First-principles data

Compound	experiment	Method	Band gap by QSGW with the vertex [eV]	Least direct gap by QSGW with the vertex [eV]
c-BP	band gap = 2.0 eV (zinc blende); BP (F-43m): smallest direct gap = 4.25 eV (film, photo- and electroreflectance)	QSGW with the vertex	2.25	4.62